First-principles data

compound  space group  case  method  V/N [Å^3/atom]  measured
SrRh6As4  P-6m2  -  DFT-r2SCAN  15.8  volume 15.66 Å³/atom (diffraction)
TaTiNbAu  #99  -  DFT-r2SCAN  17.4  -
AgScS₂  #5  -  DFT-r2SCAN  19.8  -
NaCuPaSe₄  #11  -  DFT-r2SCAN  24.1  -
AuGe₁₂Si₁₆P₃  #1  -  DFT-r2SCAN  20.9  -
ScNbO₄ (scandium niobate)  #14  -  DFT-r2SCAN  11.9  -
Ga₃V(NO₂)₄(NO₃)₁₆  #5  -  r2SCAN+rVV10  11.9  -
Ni0.5Co1.5GeO4  Fd-3m  random alloy  r2SCAN+U  10.2  -
pyrochlore lutetium titanate  -  under uniaxial strain of +1% in the [001] direction  DFT-r2SCAN  11.4  -
Fe7Ni5  Cmmm  -  DFT-r2SCAN  11.4  -
CaV0.75Rh0.25O3  Pnma  random alloy  r2SCAN+U  10.9  -
CdMnInBr₅  #15  -  r2SCAN+U+rVV10  31.7  -
HgSO₄ (mercuric sulfate)  #31  -  r2SCAN+rVV10  12.6  volume 12.59 Å³/atom (diffraction)
Ti₄N₃  #65  -  PET-MAD-S 1.6 (machine-learned potential)  10.7  -
KFeO2  Pbca  -  r2SCANh  15.4  volume 15.55 Å³/atom (diffraction)
Ag₃SO₄F  #215  P = 16 GPa  DFT-HSE06  12.1  -
Ca₃Rh₂Ge₂  #57  -  DFT-r2SCAN  21.5  -
BaRaTe₆  #81  -  PBEsol+SOC  33.7  -
Mg₁₄ZrMn  #38  -  DFT-r2SCAN  22.0  -
Fe₂Pd₃Au  #123  -  DFT-r2SCAN  14.6  -
SrCaRhGa  #160  -  DFT-r2SCAN  30.7  -
δ-Pd2Al3  P-3m1  -  DFT-r2SCAN  15.9  -
CoSn₂ (cobalt distannide)  #140  under uniaxial strain of +1.5% in the [110] direction  DFT-r2SCAN  18.2  unstrained CoSn2 (I4/mcm): volume 18.42 Å³/atom (diffraction)
Sr₂InTeS₅  #36  -  r2SCAN+rVV10  25.0  -